Simulation summary

zinc-blende InP, diffusion of the Mg_In-v_In complex, q=-4
functional: DFT-HSE06
remark: The guest and the vacancy have formal charges of one sign, so they may repel, and be kept together only by the definition; In r2SCAN a form with the empty site further from the guest, or the host further rearranged, lies up to 0.2 eV below the lowest compact form
three-dimensional migration energy: 1.70 eV
highest TS energy among impurity hops: 1.25 eV

Mg16GaAl12 [I-43m]
functional: DFT-r2SCAN
optical dielectric constant (real part, 633 nm): -40
absorptive part ε_2 of the complex permittivity for 633 nm light: 27

KC3O4N3 [C2/m]
functional: r2SCAN with HSE06 band edges
depth of the n-type pinning level below E_C: 2.55 eV

LaPtCuSn2 [P4/nmm]
functional: DFT-r2SCAN
La-site V_zz: 7.15 ×10²¹ V/m²
asymmetry parameter η of the La EFG tensor: 0.00
unsigned quadrupole coupling constant (QCC) of La: 35.6 MHz
frequency of the uppermost La NQR line: 7.64 MHz
Cu-site V_zz: -2.04 ×10²¹ V/m²
asymmetry parameter η of the Cu EFG tensor: 0.00

trilayer nickelate La4Ni3O8
functional: r2SCAN+U
bulk elastic modulus: 142 GPa
measured: bulk modulus 134 GPa (synchrotron powder XRD in a diamond anvil cell)

beryllium selenide (110)/beryllium silicon nitride (010) interface
functional: r2SCAN+rVV10
work of separation W_sep: 0.917 J/m²
minimum interfacial distance: 1.67 Å
dipole potential step across the interface: 0.211 eV

Ca3WO6 [P2_1/c]
functional: DFT-r2SCAN
high-frequency dielectric constant: 4.04
ionic permittivity: 19.9
n: 2.01
birefringence Δn: 0.038
below-gap reflectance: 0.113
electronic dipole polarizability: 15.4 Å³ per formula unit

HgHfCl6 [R-3]
functional: TASK
effective mass of electrons: 0.74 m0

La2(SeO3)3 [Pnma], Zr atom occupying a La lattice site
functional: r2SCAN with HSE06 band edges
zero-phonon line (ZPL) for hole capture at q = -1: 2.63 eV
reorganization energy for hole capture by the q = -1 defect: 0.98 eV
mean phonon energy E_ph for capture of a hole by the -1 charge state: 56 meV
ΔE_b (classical, nonradiative hole capture, q = -1): 0.69 eV
emission peak energy for radiative hole capture in charge state -1: 1.64 eV
spectral width of the emission at T = 300 K (h⁺ capture, initial q = -1): 0.62 eV

K2SCl4Br2 [I4/m]
functional: PET-OMAD-S (machine-learned potential)
bulk elastic modulus: 13 GPa

europium/zinc telluride (110) Schottky contact
functional: DFT-r2SCAN
interface energy per unit area: -4.05 J/m²

ZnSiN2 [I-42d]
functional: DFT-r2SCAN
vibrational Helmholtz energy A_vib at 50 K: 93 meV/atom
vibrational Helmholtz energy A_vib at 100 K: 93 meV/atom
vibrational Helmholtz energy A_vib at 200 K: 87 meV/atom
vibrational Helmholtz energy A_vib at 298 K: 76 meV/atom
vibrational Helmholtz energy A_vib at 600 K: 12 meV/atom
vibrational Helmholtz energy A_vib at 1000 K: -124 meV/atom

Zn3TeSe2 [Cc]
functional: r2SCAN + SOC
thermoelectric power of the undoped crystal at 900 K: -617 μV K⁻¹

Cs3Sm3NpS8 [R-3m]
functional: r2SCAN+rVV10 shifted to the HSE06 gap
remark: 4f levels left out
optical absorption edge at 1 μm⁻¹ (direct transitions only): 2.98 eV
calculated absorption edge offset above E_g: 0.09 eV
optical absorption edge at 10 μm⁻¹ (direct transitions only): 3.79 eV
optical absorption coefficient for vertical transitions at a wavelength of 589 nm: 0.00 per μm
limiting efficiency of a 0.5-micrometre-thick solar cell based on the direct absorption spectrum: 2.9 %

TiAsS [Immm]
functional: DFT-r2SCAN
solar absorptance at zero transmittance: 49 %
T_lum (film thickness 10 nm): 21 %
width of the hyperbolic frequency range: 0.00 eV
mean imaginary dielectric constant ε₂ due to interband transitions at wavelengths of 800 to 2500 nm: 16

CoMnTe2 [P-4m2]
functional: r2SCAN+rVV10
average atomic basin volume of cobalt from Bader analysis: 14.9 Å³
average atomic basin volume of manganese from Bader analysis: 13.5 Å³
average atomic basin volume of tellurium from Bader analysis: 36.5 Å³